Simulation summary

When ScNiRu2C in P4/mmm is calculated with r2SCAN, the atomic volume is 12.7 A^3/atom.
We ran r2SCAN on Nb4W2Ge3C3 in #15 and found that its mean atoms-in-molecules (AIM) charge on Nb is 1.41 e, its mean atoms-in-molecules (AIM) charge on W is 1.02 e, its mean atoms-in-molecules (AIM) charge on Ge is -0.79 e and its mean atoms-in-molecules (AIM) charge on C is -1.77 e.
We ran r2SCAN on Ca4CuP3 in #194 and found that its Pugh ratio (K/G) is 1.75, its P-wave velocity V_P is 5.70 km s⁻¹, its transverse sound velocity is 3.25 km s⁻¹, its Debye sound velocity v_D is 3.61 km s⁻¹, its Debye temp. is 376 K and its κ_L,min is 0.83 W/m·K.
When Ti3Mn2In in #123 is calculated with r2SCAN, the second-order elastic constant C11 is 309 GPa, the second-order elastic constant C12 is 70.4 GPa, the second-order elastic constant C13 is 104 GPa, the second-order elastic constant C33 is 208 GPa, the second-order elastic constant C44 is 62.3 GPa and the second-order elastic constant C66 is 75.4 GPa.
When amorphous Al47La28Zr19Hf6 oxynitride with 39% N is calculated with r2SCAN with HSE06's shift (remark: a learned potential made the glass), the theoretical Tauc optical gap is 3.647 eV and the refractive index at 633 nm is 2.160.
When neutral antisite Mg on the Au sublattice (next to 6 Au, 1 Ga and 7 Mg) in Mg5Au6Ga in #12 (simulation box of 24 atoms) is calculated with HSE12s (remark: doubtful), the electronic density of states near the Fermi level (within about 0.4 eV) is 0.273 states/eV per atom.
When marcasite-type RuSb2 is calculated with r2SCAN, the theoretical smallest valence-to-conduction band separation at the same k-point is 0.60 eV. Experiment gives RuSb2 (Pnnm) a smallest direct gap of 0.79 eV (orthorhombic marcasite-type, single crystal, along c, infrared reflectivity).
We ran r2SCAN on the (010) surface of M-type LuTaO4 in C2/c (ending in 2 O over Lu, from the bulk band edges) and found that its surface ionization potential is 8.01 eV.
When ZrMnGe in P4/nmm is calculated with r2SCAN, the ratio of absorption cross-section to particle volume for a small sphere suspended in water at wavelengths of 400 to 700 nm is 15 μm²/μm³ and the ratio of absorption cross-section to particle volume for a small sphere suspended in water at wavelengths of 700 to 1350 nm is 5.0 μm²/μm³.
We ran PET-OMAD-S (machine-learned potential) on In3B2As2Sb3 in #8 and found that its lowest ω_opt(Γ) (< 0 if imaginary) is 38.07 cm⁻¹.
We ran r2SCAN+rVV10 on Ca4RhCuZn2 in #187 and found that its electronic density of states at the Fermi level N(E_F) is 0.62 per eV per atom.
When Ba2SrTlO in P4/mmm is calculated with HSEsol, the elastic stiffness c33 is 70.29 GPa, the elastic stiffness c44 is 26.48 GPa, the ν_H is 0.251, the v_L (polycrystal) is 3.252 km s⁻¹, the v_t (polycrystal) is 1.875 km s⁻¹ and the θ_D^el is 198.4 K.